Calculated properties

## BaYbCdSbP [Cmc21], 121Sb Mössbauer effect
r2SCAN+rVV10 results
isomeric shift of Sb referred to InSb: 0.99 mm/s
e²qQ for Sb: 7.63 mm/s
electric field gradient Vzz at Sb: -17.4 ×10²¹ V/m²
asymmetry parameter of the electric field gradient at Sb: 0.13

## CaGa4O7 [C2/c], p-type conduction
r2SCAN with spin–orbit coupling results
Seebeck coefficient at 600 K and a carrier concentration of 1e+18 cm⁻³: 722 μV/K
Seebeck coefficient at 600 K and a carrier concentration of 1e+19 cm⁻³: 524 μV/K
Seebeck coefficient at 600 K and a carrier concentration of 1e+20 cm⁻³: 324 μV/K
Seebeck coefficient at 600 K and a carrier concentration of 1e+21 cm⁻³: 113 μV/K

## HfO2 [Pca21], Ta(Hf)-Si(Hf) complex
r2SCAN results
binding energy of the complex (energy released on pairing) for Si(Hf)⁺ + Ta(Hf)⁺ → (Si(Hf)-Ta(Hf))²⁺: 0.20 eV
binding energy of the complex (energy released on pairing) for Si(Hf)⁰ + Ta(Hf)⁺ → (Si(Hf)-Ta(Hf))⁺: 0.34 eV
binding energy of the complex (energy released on pairing) for Si(Hf)⁻ + Ta(Hf)⁰ → (Si(Hf)-Ta(Hf))⁻: 0.33 eV
binding energy of the complex (energy released on pairing) for Si(Hf)²⁻ + Ta(Hf)⁰ → (Si(Hf)-Ta(Hf))²⁻: 0.29 eV

## Ca2PdO4 [Pbam], (110) surface, ending in Ca over O and O
r2SCAN results
surface energy per unit area: 1.61 J m-2

## BaSrZn2 [P4/mmm]
r2SCAN results
L* value: 83
CIELAB a*: 0.00
CIELAB b*: -2
metric chroma C*ab: 2

## Ca4Hf4O11 [Pm], electrons as charge carriers
r2SCAN with spin–orbit coupling results
remark: The undoped crystal's own electrons and holes change the coefficient by 10 μV/K or more up to 10¹⁸ per cm³ at 900 K, and the second set's often at heavier doping and lower temperature too. Those values hang on the gap, and on giving electrons and holes the same relaxation time. r2SCAN usually makes a gap too narrow. HSE06 gives these bands a gap of 1.52 eV
Seebeck coefficient at 300 K and a carrier concentration of 1e+18 cm⁻³: -505 μV/K
Seebeck coefficient at 300 K and a carrier concentration of 1e+19 cm⁻³: -310 μV/K
Seebeck coefficient at 300 K and a carrier concentration of 1e+20 cm⁻³: -134 μV/K
Seebeck coefficient at 300 K and a carrier concentration of 1e+21 cm⁻³: -47 μV/K

## Pb2Ti3O8 [C2/m], self-trapped hole
r2SCAN+rVV10 results
remark: no self-trapped carrier was found
polaron binding energy: 0.00 eV

## KNa2AgBr4 [Cmcm]
r2SCAN+rVV10 shifted to the HSE06 gap results
refractive index n along [100] at λ = 589 nm: 1.79
refractive index nb at 589 nm: 1.79
index of refraction for c-polarized light (589 nm): 1.78

## SrTa2O6 [Pnma]
r2SCANh results
heat of formation: -3.31 eV atom⁻¹

## YNpO4(OH)2 [P-1]
r2SCAN results
heat of formation: -2.47 eV atom⁻¹

## TaNb12Au3 [Pmmm]
r2SCAN results
ħω_p (intraband, unscreened): 2.40 eV
minimum unscreened plasma energy over polarizations: 2.22 eV
energy of the lowest-lying plasmon: 20.54 eV
quasi-static Q_LSPR (−ε1/ε2) at 633 nm: 0.28
αs (opaque sample): 32 %
VLT (10 nm film): 15 %

## Pr4Mn2As5 [P-3m1]
r2SCAN results
Pr 5d electron count per atom (filled states): 2.1
Mn 3d electron count per atom (filled states): 5.5
Mn 3d-band center vs. EF (occupied states): -3.87 eV
As 4s electron count per atom (filled states): 1.6
As 4s-band center vs. EF (occupied states): -10.92 eV
As 4p electron count per atom (filled states): 4.0

## La2Co14B [P42/mnm]
r2SCAN results
La 5d electron count per atom (filled states): 2.6
La 5d-band center vs. EF (occupied states): -2.73 eV
La 4f electron count per atom (filled states): 0.2
La 4f-band center vs. EF (occupied states): -1.88 eV
Co 3d electron count per atom (filled states): 7.7
Co 3d-band center vs. EF (occupied states): -2.75 eV

## CuNi2CrO6 [P1]
r2SCAN+U results
V/N: 10.6 A^3/atom

## SrIrO3 [Cmcm]
r2SCAN results
incompressibility: 173 GPa
measured: SrIrO3 (Pnma): bulk modulus 187.1 GPa

## NdNbO4 [C2/c], at 300 kelvin
r2SCAN results
phonon frequency at 50% of cumulative κ_lat (grain size 100 nm): 86 cm^-1
phonon frequency at 90% of cumulative κ_lat (grain size 100 nm): 358 cm^-1